Computed values

| Formula | Symmetry | Theory | Mn²⁺ emission energy [eV] |
|---|---|---|---|
| Mg13Al2O16 | R-3m | a hybrid's calculation of manganese's light (HSE06 ΔSCF on r²SCAN+U's structure, scaled to measurement) | 1.86 |
| PbMgI4 | P2/m | a hybrid's calculation of manganese's light (HSE06 ΔSCF on r²SCAN+U's structure, scaled to measurement) | 1.86 |